PBEsol+DMFT gives Pt4RhCu5 [C2/m] a γel of 28.25 mJ/(mol K²).
PBEsol+DMFT predicts that NbZr₂B₆ [P6/mmm] has a γel of 4.545 mJ/(mol K²).
PBEsol+DMFT gives TiVPtS6 [Cm] (-3% biaxial strain in the (010) plane, other dimensions held) a γel of 33.210 mJ/(mol K²).
PBEsol+DMFT gives TiS [P-6m2] a γel of 0.840 mJ/(mol K²).
PBEsol+DMFT predicts that Al₃Rh₂Nb [P4/mmm] has a γel of 6.540 mJ/(mol K²).
PBEsol+DMFT gives GdCoC2 [Cc] a γel of 3.060 mJ/(mol K²).
PBEsol+DMFT predicts that a (100) film of Zr2Co2Sn (about 11 Å thick (on the ordered crystal's own axes), with Fe for the outermost Co) has a γel of 16.680 mJ/(mol K²).
PBEsol+DMFT gives TaVTi4Ga2 [I4/mmm] (on the lattice of TaVMn4Ga2) a γel of 37.256 mJ/(mol K²).
PBEsol+DMFT predicts that Sn₂Fe₃ [R3̄m] (ε_[0001] = +3%, uniaxial) has a γel of 131.15 mJ/(mol K²).
PBEsol+DMFT predicts that WCo7 [Fm-3m] (+2% biaxial strain in the (001) plane, other dimensions held) has a γel of 81.92 mJ/(mol K²).
PBEsol+DMFT gives TiHfSi₂ [Pmn2₁] a γel of 2.536 mJ/(mol K²).
PBEsol+DMFT predicts that a Ta₅Ti(001) slab [P2₁/m] (16.0 Å thick) has a γel of 24.060 mJ/(mol K²).
PBEsol+DMFT gives a (0001) surface slab of Cu₄Co (~10 Å thick ({111} of the parent cubic lattice), outermost Cu replaced by Ag) a γel of 40.075 mJ/(mol K²).
PBEsol+DMFT predicts that Al₂PtMo [P4/mmm] has a γel of 8.056 mJ/(mol K²).
PBEsol+DMFT gives Mn₃Nb₂Ti [P4/mmm] (ε_[001] = +1.2%, uniaxial) a γel of 20.412 mJ/(mol K²).
PBEsol+DMFT gives RuV₃ [Fm3̄m] a γel of 6.172 mJ/(mol K²).
PBEsol+DMFT gives Ni₄PtRh₅ [P3m1] (ε_[0001] = -3.6%, uniaxial) a γel of 69.88 mJ/(mol K²).
PBEsol+DMFT predicts that Al₃PtNb₂ [Cmmm] ((001) in-plane biaxial strain of -1%) has a γel of 3.834 mJ/(mol K²).
PBEsol+DMFT gives ZrTiCoIn [P4mm] a γel of 12.460 mJ/(mol K²).
PBEsol+DMFT gives an ultrathin sheet of CuPdBr₆ [C2/m] (layer number N = 1) a γel of 22.248 mJ/(mol K²).
PBEsol+DMFT predicts that Ni3In [Pm-3m] (-2.4% uniaxial strain along [001]) has a γel of 26.008 mJ/(mol K²). Measurements on Ni3In (P63/mmc) find a Sommerfeld coefficient of 51.6 mJ/(mol K²) (with the phonons' share taken from Ni₃Sn, at a low temperature, from the heat capacity, on a sintered polycrystal).
PBEsol+DMFT predicts that a (110) film of RuPt3 (about 10 Å thick ({100} on the underlying cubic axes)) has a γel of 15.132 mJ/(mol K²).
PBEsol+DMFT predicts that Ga₂Co₃V [P4/mmm] has a γel of 13.458 mJ/(mol K²).
PBEsol+DMFT gives Cr2Ir3Pt3 [Fmmm] (on the lattice of Cr2Co3Ir3) a γel of 51.152 mJ/(mol K²).
PBEsol+DMFT predicts that Co₇Mn [Fm3̄m] (at 9 GPa) has a γel of 82.08 mJ/(mol K²).
PBEsol+DMFT predicts that Ru3Pd3Al5Sn [Cmm2] (-0.5% biaxial strain in the (001) plane) has a γel of 6.46 mJ/(mol K²).
PBEsol+DMFT predicts that HfZrTi2Cr2Ru2 [P-4m2] has a γel of 53.504 mJ/(mol K²).
PBEsol+DMFT predicts that Al₄NbZr [F4̄3m] has a γel of 5.172 mJ/(mol K²).
PBEsol+DMFT predicts that Al₂PtV [P4/mmm] has a γel of 18.544 mJ/(mol K²).
PBEsol+DMFT gives PdSiP₂ [Ima2] a γel of 3.128 mJ/(mol K²).
PBEsol+DMFT predicts that V₂TaN₃ [R32] has a γel of 1.128 mJ/(mol K²).
PBEsol+DMFT gives ScHfIrCo [F-43m] (+2% biaxial strain in the (110) plane, other dimensions held) a γel of 16.564 mJ/(mol K²).